1. rock-salt TaC in Fm-3m: DFT-PBE electronic DOS in a window of about ±0.2 eV centered on the Fermi energy 0.320 states/eV per atom, average electron speed at the Fermi level 9.473 10⁵ m/s, direction-averaged ω<sub>p</sub> 8.190 eV, (ρλ)_avg over directions 7.001 10⁻¹⁶ Ω m²; vs experiment: plasma energy = 7.9 eV (fit to optical phase data)